Zr<sub>2</sub>NiRuSb<sub>2</sub> [I-42d], holes by HSE06+SOC → Seebeck coefficient at 900 K (doping 1e+18 per cm³) 260 μV/K, Seebeck coefficient at 900 K (doping 1e+19 per cm³) 529 μV/K, Seebeck coefficient at 900 K (doping 1e+20 per cm³) 353 μV/K, Seebeck coefficient at 900 K (doping 1e+21 per cm³) 190 μV/K
ordered In<sub>0.2</sub>Ga<sub>0.8</sub>P<sub>0.8</sub>Sb<sub>0.2</sub> [Imm2], +2% biaxial strain in the (001) plane by HSE06 → lattice constant a 4.069 Å, lattice constant b 20.62 Å, lattice constant c 5.548 Å, density 4.560 g/cm³, mean distance to the nearest neighbour 2.429 Å, shortest distance from Sb to its first shell of neighbours 2.649 Å
BeCN<sub>2</sub> [I-42d], +0.75% biaxial strain in the (001) plane by GLLB-SC (remark: doubtful: the differences between the cells may be largely numerical noise or rounding) → hole mass (harmonic mean over directions) 1.713 m_e
BaCaAuSb [F-43m] by r2SCAN and r2SCAN+rVV10 → highest polar longitudinal frequency 157 cm-1
Mg2Hf3TiCo2Ni4Sb6 [P3m1] by r2SCAN with the gap of HSE06, with independent particles → film's extinction coefficient k at 365 nm 2.50, film's refractive index n at 365 nm 3.65
zirconium disulfide [Cmc2<sub>1</sub>] by rVV10 → volume 23.4 Å³/atom
BaZrO3 [I4/mcm] by HSE06 → theoretical band gap 4.70 eV [experiment: BaZrO3 (Pm-3m): band gap 4.97 eV (powder, 295 K, diffuse reflectance)]
sulphur trioxide [P2<sub>1</sub>/c] by GW (G0W0@r2SCAN) → theoretical band gap 9.48 eV